Computed values

Formula & Space group & observed & Theory & Remark & Result \\
\hline
sodium erbium selenide NaErSe₂ & #166 & - & DFT-r2SCAN & 4f levels left out & ∂E_g/∂p -54.2 meV/GPa; calculated band gap volume deformation potential 2.31 eV; calculated dE_g^dir/d ln V 1.36 eV; bulk modulus (K) 42.7 GPa \\
La₂P₄O₁₃ (lanthanum tetraphosphate) & #15 & - & DFT-r2SCAN & - & ∂E_g/∂p 85.2 meV/GPa; calculated band gap volume deformation potential -4.49 eV; calculated dE_g^dir/d ln V -4.47 eV; bulk modulus (K) 52.7 GPa \\
Na₃MoCl₆ (sodium hexachloromolybdate(III)) & #163 & - & r²SCAN+U+rVV10 & - & ∂E_g/∂p 4.2 meV/GPa; calculated band gap volume deformation potential -0.10 eV; calculated dE_g^dir/d ln V -0.15 eV; relative change in magnetic moment per unit volumetric strain, (dM/M)/(dV/V) 0.03; bulk modulus (K) 23.7 GPa \\
Ni2In-type strontium difluoride & - & SrF2 (Fm-3m): bulk modulus = 69 GPa & DFT-r2SCAN & - & ∂E_g/∂p 87.2 meV/GPa; calculated band gap volume deformation potential -5.79 eV; calculated dE_g^dir/d ln V -5.79 eV; bulk modulus (K) 66.4 GPa \\
calcium copper fluoride Ca₂CuF₈ & #12 & - & DFT-r2SCAN & - & ∂E_g/∂p -5.6 meV/GPa; calculated band gap volume deformation potential 0.40 eV; calculated dE_g^dir/d ln V 0.26 eV; relative change in magnetic moment per unit volumetric strain, (dM/M)/(dV/V) 0.03; bulk modulus (K) 70.9 GPa \\
BiSbSe₂Te & #160 & BiSbSe2Te (alloy, R-3m): bulk modulus = 46.5 GPa (high-pressure X-ray diffraction) & r²SCAN+rVV10 & - & ∂E_g/∂p -108 meV/GPa; calculated band gap volume deformation potential 3.32 eV; calculated dE_g^dir/d ln V 3.32 eV; bulk modulus (K) 30.8 GPa \\
InO₆ScTe & #163 & - & DFT-r2SCAN & - & ∂E_g/∂p 51.5 meV/GPa; calculated band gap volume deformation potential -8.10 eV; calculated dE_g^dir/d ln V -8.27 eV; bulk modulus (K) 157 GPa \\
FORu & #84 & - & DFT-r2SCAN & - & ∂E_g/∂p -8.2 meV/GPa; calculated band gap volume deformation potential 1.44 eV; calculated dE_g^dir/d ln V 0.68 eV; relative change in magnetic moment per unit volumetric strain, (dM/M)/(dV/V) 1.07; bulk modulus (K) 175 GPa \\
C₂₀H₂₀I₂N₈ & #2 & - & r²SCAN+rVV10 & - & ∂E_g/∂p -39.8 meV/GPa; calculated band gap volume deformation potential 0.44 eV; calculated dE_g^dir/d ln V 1.00 eV; bulk modulus (K) 11.0 GPa \\
thallium copper tin sulfide Tl₂Cu₂SnS₄ & #72 & - & DFT-r2SCAN & - & ∂E_g/∂p -21.9 meV/GPa; calculated band gap volume deformation potential 0.83 eV; calculated dE_g^dir/d ln V -0.40 eV; bulk modulus (K) 37.8 GPa \\
cesium platinum selenide Cs₂PtSe₂ & #71 & - & r²SCAN+rVV10 & - & ∂E_g/∂p 2.6 meV/GPa; calculated band gap volume deformation potential -0.08 eV; calculated dE_g^dir/d ln V -1.38 eV; bulk modulus (K) 31.4 GPa \\
perovskite SrHfS3 & Pnma & - & DFT-r2SCAN & - & ∂E_g/∂p -68.3 meV/GPa; calculated band gap volume deformation potential 3.92 eV; calculated dE_g^dir/d ln V 3.92 eV; bulk modulus (K) 57.5 GPa \\
Cu4SnP10 & R3m & - & DFT-r2SCAN & - & ∂E_g/∂p -59.6 meV/GPa; calculated band gap volume deformation potential 3.92 eV; calculated dE_g^dir/d ln V 2.34 eV; bulk modulus (K) 65.8 GPa \\
Br₆H₁₆HgN₄ & #128 & - & r²SCAN+rVV10 & - & ∂E_g/∂p -31.1 meV/GPa; calculated band gap volume deformation potential 0.55 eV; calculated dE_g^dir/d ln V 0.27 eV; bulk modulus (K) 17.6 GPa \\
KBrCl & C2/m & - & r²SCAN+rVV10 & - & ∂E_g/∂p 36.3 meV/GPa; calculated band gap volume deformation potential -0.54 eV; calculated dE_g^dir/d ln V -0.54 eV; bulk modulus (K) 14.8 GPa \\
C₇H₆Br₂N₄Zn & #14 & - & r²SCAN+rVV10 & - & ∂E_g/∂p 62.5 meV/GPa; calculated band gap volume deformation potential -0.92 eV; calculated dE_g^dir/d ln V -0.96 eV; bulk modulus (K) 14.7 GPa \\
B₂CrF₈ & #12 & - & r²SCAN+U+rVV10 & - & ∂E_g/∂p -11.2 meV/GPa; calculated band gap volume deformation potential 0.18 eV; calculated dE_g^dir/d ln V 0.18 eV; relative change in magnetic moment per unit volumetric strain, (dM/M)/(dV/V) 0.01; bulk modulus (K) 16.0 GPa \\
lanthanum yttrium oxide La₅Y₁₁O₂₄ & #1 & - & DFT-r2SCAN & - & ∂E_g/∂p 12.8 meV/GPa; calculated band gap volume deformation potential -1.75 eV; calculated dE_g^dir/d ln V -2.71 eV; bulk modulus (K) 136 GPa \\
AsInSe & #62 & - & r²SCAN+rVV10 & - & ∂E_g/∂p -37.8 meV/GPa; calculated band gap volume deformation potential 0.76 eV; calculated dE_g^dir/d ln V 0.99 eV; bulk modulus (K) 20.1 GPa \\
yttrium scandium chromium oxide YScCr₂O₈ & #22 & - & r²SCAN+U & - & ∂E_g/∂p -0.9 meV/GPa; calculated band gap volume deformation potential 0.13 eV; calculated dE_g^dir/d ln V 0.33 eV; relative change in magnetic moment per unit volumetric strain, (dM/M)/(dV/V) 0.40; bulk modulus (K) 143 GPa \\
RuIrF6 & P312 & - & DFT-r2SCAN & - & ∂E_g/∂p 2.2 meV/GPa; calculated band gap volume deformation potential -0.24 eV; calculated dE_g^dir/d ln V 0.66 eV; relative change in magnetic moment per unit volumetric strain, (dM/M)/(dV/V) 0.35; bulk modulus (K) 113 GPa \\
ZnGeP₂ (ZGP) & #115 & ZnGeP2 (I-42d): bulk modulus = 79 GPa (energy-dispersive x-ray diffraction in a diamond anvil cell) & DFT-r2SCAN & - & ∂E_g/∂p 33.0 meV/GPa; calculated band gap volume deformation potential -2.80 eV; calculated dE_g^dir/d ln V -3.31 eV; bulk modulus (K) 84.9 GPa \\
CsPrCdSe3 & Cmcm & - & r²SCAN+rVV10 & 4f levels left out & ∂E_g/∂p 25.9 meV/GPa; calculated band gap volume deformation potential -0.61 eV; calculated dE_g^dir/d ln V -0.61 eV; bulk modulus (K) 23.4 GPa \\
Ca₅HP₃ & #193 & - & DFT-r2SCAN & - & ∂E_g/∂p -33.9 meV/GPa; calculated band gap volume deformation potential 1.77 eV; calculated dE_g^dir/d ln V 1.39 eV; bulk modulus (K) 52.2 GPa \\